Simulation summary

Formula & Symmetry & Case & Functional & Remark & Result & observed \\
\hline
Sn2CGe & Pmn2_1 & - & r²SCAN & - & density of states within about 0.4 eV of the Fermi level 0.072 states/eV per atom & - \\
antifluorite lithium selenide & - & -2% isotropic strain within the (111) plane & GGA-PBEsol & without LO-TO splitting & highest zone-center phonon frequency 372 cm-1 & - \\
AuCl3 & P21/c & - & r2SCAN+D4 & - & volume 26.5 Å³/atom & volume = 26.81 Å³/atom (diffraction) \\
wurtzite cadmium sulfide & - & -0.8% isotropic strain within the (0001) plane & PET-MAD-S 1.6+D3(BJ) (machine-learned potential) & - & energy relative to the unstrained cell 0.914 meV/atom; mean in-plane stress, positive in tension -0.735 GPa & - \\
SmPd2In & Fm-3m & - & GGA-PBE & - & volume 20.4 Å³/atom & - \\
CeNi9Si4 & I4/mcm & compare: elements & GGA-PBEsol & - & band gap in PBEsol 0.00 eV & band gap = 0 eV (a metal, no gap) \\
ordered Zr0.5Ti0.5O2 & Pc & - & r²SCAN & - & volume 10.8 Å³/atom & - \\
ScBiSe2Te & - & sheet, two layers, turned 180°, Te over a deeper Se & PBE+D3(BJ) & - & binding energy of the two layers 0.377 J/m² & - \\
ThZr2GeO8 & I-42m & - & an independent-particle absorption spectrum (r2SCAN, shifted to HSE06's gap) & - & absorption coefficient at 589 nm 0.00 per μm; birefringence at 589 nm 0.092; theoretical height of the onset of absorption above the band gap 0.45 eV & - \\
ReO3-type iron(III) fluoride & Pm-3m & - & HSE & - & theoretical band gap 5.58 eV & - \\
BeIn2Te4 & I-4 & - & rev-vdW-DF2 & - & density 5.59 g/cm³; energy above competing phases -8 meV/atom & - \\
FeCrBr4 & Pc & - & r2SCAN+U+rVV10 & - & spin polarisation of a current along its best direction 0.0 %; largest altermagnetic splitting 0.00 eV; mean altermagnetic splitting 0.000 eV; lead of the best altermagnetic order over the best other -0.2 meV per magnetic atom & - \\
RbPt2CdIn & I-4m2 & - & r²SCAN & - & formation energy -0.33 eV/atom & - \\
NaLi2GdBi2 & P-3m1 & - & r²SCAN & - & largest atomic moment 7.08 μB; magnetisation 0.00 T; lead of parallel spins over the best other order -3 meV per magnetic atom & - \\
InGa3Al3P7 & Cm & Ge substituting for Ga (Ge_Ga) (site 3 of 3), with 11.1% germanium & GGA-PBEsol & - & lattice constant a 12.89 Å; lattice constant b 3.909 Å; lattice constant c 11.70 Å; mean distance from the doped site to its 4 nearest neighbours 2.376 Å; change in volume per atom -0.004 % & - \\
B2 YMg & Pm-3m & - & GGA-PBE & - & bulk modulus 41 GPa & bulk modulus = 42 GPa (Voigt average from measured stiffnesses) \\
Sr3CuAl5 & P-62m & - & r²SCAN & - & density 3.19 g/cm³; energy above competing phases 102 meV/atom; cohesive energy 3.23 eV/atom; states at Fermi level 0.51 per eV per atom & - \\
CaAgPb & P-62m & - & PET-OMAD & - & rise of pressure for each kelvin at fixed volume and 300 K by a learned potential 4.37 MPa/K & - \\
SnCl3 & R-3 & - & r²SCAN & - & density 3.37 g/cm³; energy above competing phases 27 meV/atom; cohesive energy 2.89 eV/atom & - \\
WSi2C3 & P3m1 & - & PET-OMat-S (machine-learned potential) & - & formation energy 0.11 eV/atom & - \\
In3PAs2 (100) & I-4m2 & slab thickness = 8.5 Å & rev-vdW-DF2 & - & surface ionization energy 4.99 eV & - \\
BaB2Te4 & I422 & element: Ba & PET-OMAD, harmonic (on a structure that the potential relaxed and DFT didn't) & - & lowest optical phonon at Γ (negative if imaginary) by a learned potential 24 cm⁻¹; highest phonon at Γ without the LO shift by a learned potential 625 cm⁻¹; lowest phonon among the waves that double the cell (negative if imaginary) by a learned potential 21 cm⁻¹; most imaginary phonon (negative, or 0 if there is none) by a learned potential 0 cm⁻¹; top of the phonon spectrum by a learned potential 629 cm⁻¹; mean phonon frequency by a learned potential 214 cm⁻¹ & - \\
CsBaInTe3 (130) & Cmcm & - & r2SCAN+rVV10 & - & surface energy 0.27 J/m2 & - \\
SnGe2Si2 & Cm & +1% biaxial strain in the (001) plane & GGA-PBEsol & - & energy relative to the unstrained cell 1.926 meV/atom; mean in-plane stress, positive in tension 1.348 GPa & - \\
θ-alumina & - & - & r²SCAN & without LO-TO splitting & highest zone-center phonon frequency 843 cm-1 & Al2O3 (corundum, R-3c): highest zone-centre phonon = 751 cm⁻¹ (ceramic, Raman backscattering) \\
HfSiC2 & P3m1 & - & GGA-PBE & - & hole mass (harmonic mean over directions) 0.839 m_e & - \\
BaAu2 & P6/mmm & -1% isotropic strain within the (10-10) plane & MACE-MPA-0 (machine-learned potential) & - & energy relative to the unstrained cell 0.907 meV/atom; mean in-plane stress, positive in tension -0.494 GPa & - \\
LiMoAlSi & P4/nmm & - & GGA-PBEsol & - & density 4.90 g/cm³; states at Fermi level 0.13 per eV per atom & - \\
La2CrFeO6 & Fm-3m & - & GGA-PBEsol & not the ground state & density of states within about 0.2 eV of the Fermi level 0.571 states/eV per atom; spin polarisation near the Fermi level 25.82 %; largest spin moment on one atom 3.767 μB & - \\
Zn2SeCl2 & I-4m2 & - & r2SCAN+rVV10 & - & volume 23.3 Å³/atom & - \\
Ta4BeB7 & Cmm2 & - & r²SCAN & - & density 12.07 g/cm³; energy above competing phases 32 meV/atom; cohesive energy 7.29 eV/atom; states at Fermi level 0.22 per eV per atom & - \\
La2ThAl3 & P63/mmc & - & r²SCAN & - & theoretical band gap 0.00 eV & - \\